* tetragonal yttrium disilicide (YSi2): r2SCAN crystal density (300 K) 4.11 g/cc, static bulk modulus 87 GPa, K(T = 0 K) 88 GPa, K(T = 300 K) 88 GPa, Cp at room temperature 70.5 J/(mol K), specific heat capacity at room temperature 0.486 J/g·K; vs experiment: density = 4.39 g/cm³ (tetragonal, theoretical density)
* Ni$_4$In$_2$N (nickel indium nitride) (space group #139): r2SCAN energy above the convex hull 103 meV/atom, cohesive energy of the solid 4.09 eV atom⁻¹, N(E$_F$) 0.71 per eV per atom, band value of the electronic specific heat coefficient 11.69 mJ/(mol K²), density 8.45 g/cc
* Al$_3$Hf$_3$NiPdRh (space group #174): r2SCAN energy above the convex hull 0.0 meV/atom, cohesive energy of the solid 5.69 eV atom⁻¹, N(E$_F$) 0.30 per eV per atom, band value of the electronic specific heat coefficient 6.39 mJ/(mol K²), density 9.88 g/cc, formation energy per atom including spin-orbit coupling -0.799 eV atom⁻¹
* amorphous Si89B11 at 2.267 g/cm³: r2SCAN+rVV10 (remark: a learned potential made the glass) vibrational entropy at room temperature 2.42 k_B per atom, zero-point vibrational energy 61.7 meV/atom
* Cs$_2$Po (space group #225): r2SCAN+rVV10 isochoric molar heat capacity at 50 K 63.0 J/(mol K), isochoric molar heat capacity at 100 K 71.7 J/(mol K), isochoric molar heat capacity at 200 K 74.1 J/(mol K), isochoric molar heat capacity at 298 K 74.4 J/(mol K), isochoric molar heat capacity at 600 K 74.7 J/(mol K), isochoric molar heat capacity at 1000 K 74.7 J/(mol K)
* ScW$_2$Re$_2$C$_4$ (scandium tungsten rhenium carbide) (space group #164): r2SCAN, harmonic ω$_{upper}$/ω$_{lower}$ of the lowest phonon gap (r2SCAN, 1 if none) 1.22, r2SCAN-calculated energy of zero-point motion 74.1 meV/atom, S$_{vib}$(298 K, r2SCAN) 158.4 J/(mol K)
* gallium nitride (GaN) (space group #36): PBEsol average linear thermal expansion coefficient at room temperature 3.739 ppm/°C, Grüneisen parameter at room temperature 0.814, constant-pressure heat capacity (Cp) at room temperature 35.64 J/(mol K), third-law entropy at 298.15 K 33.00 J/(mol K); vs experiment: GaN (P63mc): heat capacity = 36 J/(mol K), standard entropy = 36.5 J/(mol K) (powder, 298 K, heat-capacity calorimetry); GaN (hexagonal, P63mc): linear thermal expansion coefficient = 5.59 10⁻⁶/K (used for in-plane mismatch)
* amorphous In75Zn25 oxide: r2SCAN+rVV10 (remark: a learned potential made the glass) vibrational entropy at room temperature 2.75 k_B per atom, zero-point vibrational energy 58.8 meV/atom
* ZrTe (space group P4/nmm): PET-OMAD-S (machine-learned potential) (remark: doubtful: it relaxed to a cell whose proportions differ from the given one's by over 8%) third-law entropy at 298.15 K 75.66 J/(mol K)
* Ba$_4$NbAs$_4$ (barium niobium arsenide) (space group #137): r2SCAN+rVV10 energy above the convex hull 74 meV/atom, cohesive energy of the solid 4.28 eV atom⁻¹, N(E$_F$) 0.39 per eV per atom, band value of the electronic specific heat coefficient 8.19 mJ/(mol K²), density 5.08 g/cc
* BaGa$_4$C$_5$ (barium gallium carbide) (space group #11): PET-MAD, harmonic, at constant volume, on a structure that the potential relaxed and DFT didn't harmonic vibrational heat capacity at T = 298 K using a machine-learning force field (MLFF) 165 J/(mol K)
* Cu2InAlSe4 (space group I-42m): r2SCAN isochoric molar heat capacity at 50 K 69.6 J/(mol K), isochoric molar heat capacity at 100 K 130.4 J/(mol K), isochoric molar heat capacity at 200 K 175.2 J/(mol K), isochoric molar heat capacity at 298 K 187.2 J/(mol K), isochoric molar heat capacity at 600 K 196.0 J/(mol K), isochoric molar heat capacity at 1000 K 198.4 J/(mol K)